First-principles data

Within an optimally tuned hybrid (PBE-based), Ca1 F6 Mg2 in No. 162 is found to have a calculated band gap indirectness (E_dir − E_g) from the optimally tuned hybrid of 0.02 eV, a tuned SR EXX fraction of 47.7 % and a spread of the WF selected for tuning of 0.56 Å².

Within SCAN, ordered Hf0.25Zr0.5Ti0.25O2 in No. 6 (+3% biaxial strain in (001), no Poisson relaxation) is found to have a calculated E_gap of 3.6 eV.

A mercury dopant on an indium site (site 2 of 3) in As4 In7 Sb3 in No. 146 (14.3% Hg-doped) was studied in DFT (LDA), where its calculated HOMO-LUMO energy gap ΔE_HL equals 0.000 eV.

Within r2SCAN+rVV10, Rb1 S1 Se2 Sn1 in No. 2 is found to have a ⟨q_Bader⟩(Rb) of 0.83 e, a ⟨q_Bader⟩(Sn) of 1.45 e, a ⟨q_Bader⟩(Se) of -0.65 e and a ⟨q_Bader⟩(S) of -0.99 e.

Within r2SCAN+rVV10 with HSE06 band edges, a vacant barium site in CaAl2Si2-type BaMg2As2 (remark: further charges may be stable) is found to have an unpaired electron count at charge -1 of 1 and an unpaired electron count at charge -2 of 0.00.

Within DFT (r2SCAN), O3 Pd1 Sr1 in No. 186 is found to have a ΔH_f of -1.6 eV per atom.

Within r2SCAN+U, Cr2 Mg2 O7 in No. 12 is found to have an electron effective mass m_n* (density of states) of 2.4 m0, an effective DOS N_c (T = 300 K) of 9.4e+19 per cm³, an energy of the next same-spin conduction band above the lowest conduction band of 0.04 eV, a ΔE from CBM to opposite-spin CBM of 1.27 eV, an effective mass of holes of 4.8 m0 and a valence band DOS mass of 4.7 m0.

ScAl3O6 in Pca21 was studied in DFT (r2SCAN), where its calculated E_gap equals 4.9 eV.

Se3 Si1 Tl2 in No. 2 was studied in r2SCAN+rVV10, where its single-crystal elastic constant C44 equals 8.9 GPa, its single-crystal elastic constant C55 equals 11.4 GPa, its single-crystal elastic constant C66 equals 11.5 GPa, its single-crystal elastic constant C14 equals -2.0 GPa, its single-crystal elastic constant C15 equals -7.2 GPa and its single-crystal elastic constant C16 equals 5.5 GPa.

VPtAl in P63/mmc (spins alternating (0001) planes) was studied in DFT (PBEsol) (remark: doubtful), where its highest spin moment of any atom equals 1.337 μB.

Within Eliashberg theory (on r2SCAN's linear response, with PBEsol's spin-orbit correction), TaNb2Sn in P-4m2 is found to have a Sommerfeld constant from r2SCAN with any spin-orbit coupling correction included of 29.09 mJ/(mol K²), an anisotropic Migdal–Eliashberg critical temperature T_c (r²SCAN, SOC-corrected where applicable) of 17.1 K, an electron-phonon coupling parameter λ_el-ph of 1.64, a T_c (isotropic Migdal–Eliashberg) of 16.8 K, a superconducting gap variation across the Fermi surface (r2SCAN, SOC-corrected where applicable) of 32 % and a clean-limit λ_L (r2SCAN, SOC-corrected where applicable) of 112 nm. Measurements on TaNb2Sn (Pm-3n) find a superconducting temperature of 16.4 K.

D022 VPt3 in I4/mmm (-0.75% uniaxial strain along [110]) was studied in DFT (r2SCAN), where its min. optical phonon freq. at Γ (imag. as negative) equals 109.0 1/cm.

Ca2 F6 Sr1 in No. 162 (under biaxial strain of +0.8% in the (0001) plane) was studied in DFT (r2SCAN), where its cell volume per atom equals 17 Å³/atom.

Within hybrid DFT (HSE06), C6H4N4S in No. 60 is found to have a calculated minimum direct band gap of 3.04 eV and a calculated band-gap energy (incl. SOC) of 3.04 eV.

Within r2SCAN+U, Ba1 Cl6 Np1 Tl1 in No. 163 is found to have a Np spin moment magnitude (with SOC) of 3.57 μB and a net spin moment with SOC of 3.88 μB per formula unit.

Ac1 B4 O12 V3 in No. 146 was studied in r2SCAN with spin–orbit coupling, where its spin magnetization μ₀M equals 0.33 T.

Within r2SCAN with spin–orbit coupling, hole carriers in ordered Sr0.5Ca0.5AlSiN3 in No. 1 is found to have an absolute Seebeck coefficient S(T = 600 K) at doping level N = 1e+18 cm⁻³ of 653 uV/K, an absolute Seebeck coefficient S(T = 600 K) at doping level N = 1e+19 cm⁻³ of 455 uV/K, an absolute Seebeck coefficient S(T = 600 K) at doping level N = 1e+20 cm⁻³ of 261 uV/K and an absolute Seebeck coefficient S(T = 600 K) at doping level N = 1e+21 cm⁻³ of 97 uV/K.

Al2 Au2 Cu1 Sc2 Zn1 in No. 115 was studied in DFT (r2SCAN), where its mean Sc Bader volume equals 10.4 Å3, its mean Cu Bader volume equals 17.1 Å3, its mean Au Bader volume equals 27.2 Å3, its mean Zn Bader volume equals 17.7 Å3 and its mean Al Bader volume equals 10.8 Å3.

Within hybrid DFT (HSE06), tetragonal silver monoiodide is found to have a calculated minimum direct band gap of 2.38 eV, a calculated band-gap energy (incl. SOC) of 2.06 eV and a calculated lowest direct bandgap including spin-orbit interaction of 2.06 eV. In the lab, AgI (P63mc) shows a band gap of 2.8 eV. In the lab, AgI (wurtzite, P63mc) shows a band gap of 2.8 eV (300 K).

Within DFT (r2SCAN), As3 Ga3 Y10 in No. 189 is found to have a size of the As NMR quadrupolar coupling C_Q of 45.8 MHz and a maximum arsenic nuclear quadrupole resonance (NQR) frequency of 23.7 MHz.

Within DFT (r2SCAN), LaRu2CP in Cmcm (remark: metallic, and in good metals electrons carry most of the heat) is found to have a bulk-to-shear modulus ratio of 2.31, a longitudinal wave speed c_L of 5.93 km/s, a shear-wave speed c_s of 3.11 km/s, a mean sound speed of 3.48 km/s, a T_D of 414 K and a minimum lattice thermal conductivity of 1.1 W/(m·K).

Within r2SCAN+rVV10, a-Si0.84Ti0.16O2 (remark: a learned potential made the glass; this method failed its lab check; its conductivities tend to be low) is found to have an Allen–Feldman thermal conductivity κ_AF at T = 100 K of 0.486 W/(m·K), an Allen–Feldman thermal conductivity κ_AF at T = 150 K of 0.659 W/(m·K), an Allen–Feldman thermal conductivity κ_AF at T = 200 K of 0.777 W/(m·K), an Allen–Feldman thermal conductivity κ_AF at T = 250 K of 0.861 W/(m·K), an Allen–Feldman thermal conductivity κ_AF at T = 400 K of 1.01 W/(m·K) and an Allen–Feldman thermal conductivity κ_AF at T = 500 K of 1.07 W/(m·K).

C6F15P in R-3 (at 4.5 GPa) was studied in HSE06+D3, where its calculated E_gap equals 6.2 eV.

Within r2SCAN+rVV10, Ba2MgBiSb in Cmc21 is found to have a single-crystal elastic constant C11 of 65.2 GPa, a single-crystal elastic constant C12 of 21.4 GPa, a single-crystal elastic constant C13 of 22.7 GPa, a single-crystal elastic constant C22 of 49.7 GPa, a single-crystal elastic constant C23 of 22.6 GPa and a single-crystal elastic constant C33 of 36.2 GPa.

Within r2SCAN+rVV10, a-HfYOxNy (Hf:Y = 53:47, O:N = 78:22) (remark: a learned potential made the glass) is found to have a specific heat capacity in the harmonic approximation at 100 K of 0.137 J g⁻¹ K⁻¹, a specific heat capacity in the harmonic approximation at 150 K of 0.202 J g⁻¹ K⁻¹, a specific heat capacity in the harmonic approximation at 200 K of 0.251 J g⁻¹ K⁻¹, a specific heat capacity in the harmonic approximation at 250 K of 0.287 J g⁻¹ K⁻¹, a specific heat capacity in the harmonic approximation at 300 K of 0.313 J g⁻¹ K⁻¹ and a specific heat capacity in the harmonic approximation at 400 K of 0.345 J g⁻¹ K⁻¹.

A vacant antimony site in Sb2 Sn1 Te4 in No. 166 was studied in r2SCAN+rVV10 with HSE06 band edges, where its E(0/-) - E_VBM equals 0.00 eV, its E_CBM - E(0/-) equals 0.46 eV, its E(-/2-) - E_VBM equals 0.00 eV, its E_CBM - E(-/2-) equals 0.45 eV, its E(2-/3-) - E_VBM equals 0.01 eV and its E_CBM - E(2-/3-) equals 0.45 eV.

Within DFT (r2SCAN), Cs1 F11 Sb2 in No. 14 is found to have a mean Cs Bader volume of 36.4 Å3, a mean Sb Bader volume of 8.4 Å3 and a mean F Bader volume of 16.5 Å3.

Within DFT (PBEsol), Co1 Ga3 Ni2 in No. 123 (at 2 GPa) is found to have a min. optical phonon freq. at Γ (imag. as negative) of 110.9 1/cm.

Within DFT (r2SCAN), ScAlO3 in P21/m (at 600 K) is found to have a lattice thermal conductivity along the a axis of 11 W/(m·K), a κ_ph ∥ b of 16 W/(m·K) and a phonon thermal conductivity parallel to c of 12 W/(m·K).

Within r2SCAN+rVV10, As1 Ca1 La1 Te1 in No. 160 is found to have a phonon cutoff frequency of 235 1/cm, a frequency of the highest longitudinal optical (LO) mode at the Γ point of 234 1/cm, a phonon band centre of 127 1/cm, a Debye temperature from the mean phonon frequency of 243 K, a width of the widest forbidden frequency range between phonon bands of 0 1/cm and a zero-point energy of 23.6 meV atom⁻¹.

Cl1 Cu1 Hg1 S1 in No. 51 was studied in r2SCAN+rVV10 shifted to the HSE06 gap, where its long-wavelength refractive index equals 2.39, its high-frequency dielectric constant ε_∞ equals 5.69, its n(589 nm) equals 2.61, its birefringence Δn at long wavelengths equals 0.281, its Δn(589 nm) equals 0.461 and its direct optical absorption onset E_onset at 1 μm⁻¹ equals 2.27 eV.

Fe(110) in contact with Ta2C(01−12) (anti-CdI2 type) was studied in r2SCAN+rVV10, where its work of interfacial separation per unit area equals 3.25 J/m2, its min(W_sep, 2γ_metal) equals 3.25 J/m2, its angle of contact equals 82 ° and its interfacial spacing d equals 1.73 angstrom.